DFT results

1T-HfSe2, 2D sheet, thickness of 4 layers by rVV10 → cleavage energy 0.41 J/m²
orthorhombic AuNa2P (Cmcm, #63) by HSE06 hybrid DFT → theoretical bandgap energy 0.79 eV
orthorhombic BeFe2O4 (Pnma, #62) by r2SCAN meta-GGA → theoretical Eg^dir 0.88 eV
cubic LiS2Sb (Fd-3m, #227) by r2SCAN meta-GGA → calculated density 3.91 g/cc, atomization energy per atom 3.23 eV/atom
hexagonal graphite (C), uniaxial strain ∥ [11-20]: -1.5% by DFT-LDA → volume 8.5 Å³/atom [measured: unstrained C (P63/mmc): volume 8.82 Å³/atom (diffraction)]
hexagonal B6Ta2Tb (P6/mmm, #191) by DFT (PBE) → calculated density 10.79 g/cc, decomposition energy (negative if stable) 44 meV per atom, DOS at EF 0.22 per eV per atom
half-Heusler NiSbY, under an applied pressure of 4.5 GPa by DFT (PBEsol) → lowest optical phonon frequency at Γ (imaginary shown as negative) 187.6 cm-1, average electronic part of the relative permittivity 17.86, mean κ_lat (T = 300 K) 12.08 W m-1 K-1, mean κ_lat of the monoisotopic crystal at T = 300 K 12.46 W m-1 K-1, polarization-averaged long-wavelength refractive index 4.226, refractive index difference ne − no 0.000 [measured: NiSbY (F-43m) at ambient pressure: thermal conductivity 2.3 W/(m K) (300 K, lattice part)]
monoclinic BeO6V2 (C2, #5) by r2SCAN+rVV10 → calculated density 2.13 g/cc, decomposition energy (negative if stable) 76 meV per atom, atomization energy per atom 5.97 eV/atom
trigonal Ba3CoNb2O9 (P-3m1, #164) by r2SCAN+U → calculated density 6.45 g/cc, decomposition energy (negative if stable) -36 meV per atom
B2 MgY, uniaxial strain ∥ [110]: +1.6% by r2SCAN meta-GGA → electronic DOS in a window of about ±0.2 eV centered on the Fermi energy 1.121 states/eV per atom, ⟨vF⟩ 3.382 10⁵ m/s, strain energy Es 1.438 meV per atom, axial stress under uniaxial loading (tensile positive) 1.085 GPa
TaP2 (C2/m) by PET-OMAD-S (machine-learned potential) → bulk modulus 161 GPa
Cs2SrBr4 (I4/mmm) by r2SCAN+rVV10 → Brillouin figure (n⁷p²/ρv)_max 263.2 10⁻⁹ m² s/kg, dn_avg/dP 29.25 10⁻³ per GPa, maximum M2 (longitudinal acoustic mode) 23.4 10⁻¹⁵ s³/kg
monoclinic CaHNbO4 (P2_1, #4) by HSE06 hybrid DFT → theoretical bandgap energy 4.57 eV
zinc-blende AlAs (F-43m, #216), -2.25% (001) biaxial strain, out-of-plane dimension fixed by GFN1-xTB (tight binding) → strain energy Es 10.75 meV per atom, half-trace of the in-plane stress tensor (compression negative) -3.733 GPa
tetragonal CoNi2P8Zr4 (P-4m2, #115) by DFT (PBE) → maximum spin magnetic moment on a single atom 0.700 μ_B
monoclinic Cs2LaLuO4 (C2/m, #12) by an optimally tuned hybrid (PBE-based) → short-range HFX fraction αSR (tuned) 23.3 %, spread of the Wannier function used for tuning 1.64 Å²
monoclinic CaO6Pb2Te (C2/c, #15) by r2SCAN meta-GGA → calculated density 7.84 g/cc, atomization energy per atom 4.43 eV/atom [measured: CaO6Pb2Te (monoclinic): density 7.888 g/cm³ (X-ray density)]
trigonal ordered Sc0.5Al0.5N (P3m1, #156) by DFT (PBEsol) → volume 12.2 Å³/atom
MgAl2TiO6 (R-3) by revPBE → lowest optical phonon frequency at Γ (imaginary shown as negative) 135.4 cm-1
MnNiGe (P-62m) by DFT (PBE) → maximum on-site magnetic moment 3.14 μ_B, saturation magnetization 0.94 T, absolute spin polarisation at the Fermi level 52 %, energy of the lowest non-ferromagnetic order relative to the ferromagnetic state 51 meV per magnetic atom
zinc-blende BP, uniaxial strain ∥ [001]: +2.4% by GFN1-xTB (tight binding) → directionally averaged hole effective mass (harmonic mean) 0.233 m₀, strain energy Es 5.596 meV per atom, axial stress under uniaxial loading (tensile positive) 6.291 GPa
trigonal F6Pb2Sr (P-3m1, #164) by r2SCAN meta-GGA → calculated density 6.71 g/cc, decomposition energy (negative if stable) 1 meV per atom, atomization energy per atom 4.53 eV/atom
rhombohedral Ag2Cl6Pt (R-3, #148) by r2SCAN+rVV10 → formation energy per atom -0.72 eV/atom [measured: Ag2Cl6Pt (Fm-3m): formation enthalpy -527 kJ/mol, or -0.607 eV/atom (single crystal, 298 K)]
monoclinic C2CaN2Pt (C2/m, #12), gap: HSE06, wavelength: 589, thickness: 500 by r2SCAN with independent particles and HSE06's gap → high-frequency dielectric constant ε∞ in the independent-particle approximation 5.98
rock-salt SSr, +1.5% shear deformation between [001] and [110] by PBE+SOC (remark: doubtful) → CBM effective mass 0.41 m₀
hexagonal Ca2LiP3Zn2 (P6_3/mmc, #194) by HSE06 hybrid DFT → volume 19.2 Å³/atom
rhombohedral Fe3Hf2Sb2 (R3m, #160) by DFT (PBE) → calculated density 11.06 g/cc, atomization energy per atom 5.03 eV/atom
cubic Ca2CuNi (Fm-3m, #225) by r2SCAN meta-GGA → volume 20.8 Å³/atom
CdAlSbTe (R3m) by r2SCAN meta-GGA → theoretical bandgap energy 1.45 eV
hexagonal Ge4LuRh6 (P-6m2, #187) by r2SCAN meta-GGA → width of the photon-energy range with indefinite permittivity 0.00 eV, C* value in CIELAB colour space 4, CIELAB L* 76, a* (redness/greenness) 4, b* value 0.00, lowest plasma energy ħω_p over all polarisations 3.03 eV
monoclinic ordered TaWS2.5Se1.5 (Cm, #8), under biaxial strain of +4.5% in the (100) plane by r2SCAN meta-GGA → electronic DOS in a window of about ±0.4 eV centered on the Fermi energy 0.361 states/eV per atom
tetragonal C4Nb2TaV (I-4m2, #119) by DFT (PBEsol) → lowest optical phonon frequency at Γ (imaginary shown as negative) 180.3 cm-1